Simulation summary

Within DFT-r2SCAN, Ba3Zn2NiO6 [C2] (remark: doubtful) is found to have a directionally averaged hole effective mass (harmonic mean) of 2.164 m0.

MgCd2ZnSe4 [P-42m] was studied in EV93, where its directionally averaged hole effective mass (harmonic mean) equals 0.389 m0.

ordered GeS0.5Se1.5 [C2] was studied in DFT-PBEsol, where its directionally averaged hole effective mass (harmonic mean) equals 0.433 m0, its Hill-averaged shear modulus G_H equals 11.85 GPa, its VRH Young's modulus equals 29.36 GPa, its Poisson's ratio (Hill) equals 0.239 and its longitudinal sound velocity v_l (polycrystalline) equals 2.802 km/s.

WY6S12 [R-3] was studied in DFT-PBEsol, where its directionally averaged hole effective mass (harmonic mean) equals 0.580 m0.

Within mTASK, AlAuS2 [Pccm] is found to have a directionally averaged hole effective mass (harmonic mean) of 0.325 m0.

When CdTe (F-43m) is measured, the hole mass is 0.72 mₑ (of the heavy hole). Within DFT (LDA), wurtzite cadmium(II) telluride [P63mc] is found to have a directionally averaged hole effective mass (harmonic mean) of 0.159 m0.

GaAlIn4As4Sb2 [P1] was studied in DFT-HSE06, where its directionally averaged hole effective mass (harmonic mean) equals 0.094 m0 and its ΔE_mix vs. Cm In2AlAs2Sb and Cm In2GaAs2Sb equals 0.104 meV/atom.

Within DFT-r2SCAN, ordered Si0.3Ge0.7 [I-4m2] is found to have a directionally averaged hole effective mass (harmonic mean) of 0.126 m0.

Na4LiI5 [R-3m] was studied in DFT-r2SCAN, where its directionally averaged hole effective mass (harmonic mean) equals 0.880 m0.

BaCs2ClI3 [Immm] was studied in BEEF-vdW (remark: doubtful), where its directionally averaged hole effective mass (harmonic mean) equals 2.426 m0.

Within DFT (LDA), MgZnSn2Se3Te [Cm] (remark: doubtful: the gap is so narrow that the bands may be inverted) is found to have a directionally averaged hole effective mass (harmonic mean) of 0.161 m0.

Within DFT-PBEsol, ordered Mg0.5Hg0.5S [R-3m] is found to have a directionally averaged hole effective mass (harmonic mean) of 0.952 m0, an elastic constant C11 of 54.13 GPa, an elastic constant C12 of 26.66 GPa, an elastic constant C13 of 33.02 GPa and an elastic constant C33 of 196.0 GPa.

Lu2MgSiO6 [R-3] was studied in DFT-r2SCAN (remark: doubtful), where its directionally averaged hole effective mass (harmonic mean) equals 2.253 m0.

Within r2SCAN+D4, KNaCa2I2Br4 [Amm2] (remark: doubtful) is found to have a directionally averaged hole effective mass (harmonic mean) of 1.141 m0.

Within SOGGA11, K2PdO3 [C2/m] (remark: doubtful) is found to have a directionally averaged hole effective mass (harmonic mean) of 2.141 m0.

Within DFT (LDA), ZnNiLa2O6 [R-3] (remark: doubtful) is found to have a directionally averaged hole effective mass (harmonic mean) of 3.220 m0.

Within TASK, Ag2KPCl6 [R3] (remark: doubtful) is found to have a directionally averaged hole effective mass (harmonic mean) of 2.651 m0.

Y2OS2 [P4/nmm] (on the lattice of Bi2OS2) was studied in HSE06+D3(BJ) (remark: doubtful), where its directionally averaged hole effective mass (harmonic mean) equals 1.026 m0.

Bi2Te3O10 [C2/c] ((001) plane strained biaxially by -2.25%, remaining dimensions unchanged) was studied in DFT-PBEsol, where its directionally averaged hole effective mass (harmonic mean) equals 1.341 m0, its strain energy E_s equals 5.100 meV/atom and its average in-plane normal stress (+ tensile, − compressive) equals -2.108 GPa.

silicon(IV) oxide [P1] (+1% [100] uniaxial strain) was studied in DFT-PBEsol (remark: doubtful: it relaxed to a cell whose proportions differ from the given one's by over 8%), where its directionally averaged hole effective mass (harmonic mean) equals 4.592 m0, its strain energy E_s equals 0.534 meV/atom and its tension-positive uniaxial stress equals 1.058 GPa.

Within r2SCAN+rVV10, GeBi2Te4 [R-3m] (-3.6% strain along [11-20], no Poisson relaxation) is found to have a directionally averaged hole effective mass (harmonic mean) of 0.118 m0, a strain energy E_s of 11.03 meV/atom and a tension-positive uniaxial stress of -3.135 GPa.

MgLiRbS2 [I-4m2] was studied in DFT (LDA), where its directionally averaged hole effective mass (harmonic mean) equals 1.195 m0.

sodium orthotantalate [C2/m] was studied in BLYP (remark: doubtful), where its directionally averaged hole effective mass (harmonic mean) equals 1.611 m0.

Within DFT-PBEsol, ordered Cd2Ge0.5Si0.5O4 [P2/m] is found to have a directionally averaged hole effective mass (harmonic mean) of 2.102 m0.